Calculated properties

grossular (Ca₃Al₂Si₃O₁₂) was studied in revPBE, where its formation energy equals -2.8 eV per atom. Experiment gives Ca3Al2Si3O12 (Ia-3d) a formation enthalpy of -6632.9 kJ/mol, or -3.4373 eV/atom (grossular, 298 K).

Within DFT (LDA), CaGeO3 [R-3] (remark: doubtful: it includes the strain energy of another functional's geometry) is found to have a formation energy of -2.7 eV per atom. Experimentally, CaGeO3 (P-1) has a formation enthalpy of -1280 kJ/mol (298 K, thermochemical tables).

tetragonal Rb₃O₄F [I4/mmm] was studied in TPSS (remark: doubtful: it includes the strain energy of another functional's geometry), where its formation energy equals -1.2 eV per atom.

Within DFT-HSE06, tetragonal CaInZnSi₂ [I4̄m2] is found to have a formation energy of -0.1 eV per atom.

trigonal RbAlSbH [P3m1] was studied in DFT-r2SCAN, where its formation energy equals -0.5 eV per atom.

orthorhombic Pt₂Ag₃ [Immm] was studied in DFT-r2SCAN, where its formation energy equals 0.0 eV per atom.

triclinic As₂I₄ (diarsenic tetraiodide) [P1̄] was studied in r2SCAN+rVV10, where its formation energy equals -0.2 eV per atom.

Within r2SCAN+rVV10, monoclinic Tl₂Pb₃ThTe₆ [C2/m] is found to have a formation energy of -0.7 eV per atom.

pyrochlore gadolinium ruthenate was studied in DFT-r2SCAN, where its formation energy equals -2.4 eV per atom.

trigonal Ba₂ZnF₆ [P3̄m1] was studied in WC, where its formation energy equals -3.3 eV per atom.

Within DFT-r2SCAN, tetragonal La₃O₄At [P4/mmm] is found to have a formation energy of -3.5 eV per atom.

Within DFT-r2SCAN, tetragonal La₂Au₄AlSi₃ [P4̄m2] is found to have a formation energy of -0.7 eV per atom.